First-principles data

Formula; Space group; Theory; Result; observed
tetragonal Al2Zn2Ca; I4/mmm; r²SCAN; "rms displacement along one axis at 0 K (Ca) 0.053 Å; rms displacement along one axis at 0 K (Zn) 0.046 Å; rms displacement along one axis at 0 K (Al) 0.055 Å"; -
Dy2Ru3Ge5; Ibam; r²SCAN; "permittivity at 633 nm (ε1) 10; permittivity at 633 nm (ε2) 16"; -
orthorhombic GaAg2SrGe; Imm2; r²SCAN; "states at the Fermi level per eV per atom of its element (Sr 4d) 0.53; states at the Fermi level per eV per atom of its element (Ag 4d) 0.047; states at the Fermi level per eV per atom of its element (Ga 4s) 0.064; states at the Fermi level per eV per atom of its element (Ga 4p) 0.29; states at the Fermi level per eV per atom of its element (Ge 4s) 0.036; states at the Fermi level per eV per atom of its element (Ge 4p) 0.39"; -
orthorhombic YSbO3; Pnma; r²SCAN; "density 5.82 g/cm³; energy above competing phases 151 meV/atom; cohesive energy 5.60 eV/atom"; -
Li2NiAl8; P4/mmm; r²SCAN; "states at the Fermi level per eV per atom of its element (Ni 3d) 0.18; states at the Fermi level per eV per atom of its element (Al 3p) 0.26"; -
monoclinic GaSI7; Pc; HSEsol; "electronic permittivity 4.99; lowest optical vibration at Γ 18 cm⁻¹; highest vibration at Γ, with the longitudinal shift 313 cm⁻¹"; -
SnGeSe3; P-31m; r2SCAN+rVV10; "elastic constant (C11) 78.0 GPa; elastic constant (C12) 29.7 GPa; elastic constant (C13) 13.3 GPa; elastic constant (C33) 36.9 GPa; elastic constant (C44) 8.2 GPa; elastic constant (C15) 4.5 GPa"; -
wurtzite copper hydride; -; PBE; bulk modulus 110 GPa; bulk modulus = 72 GPa (wurtzite, powder, equation of state from earlier experiment)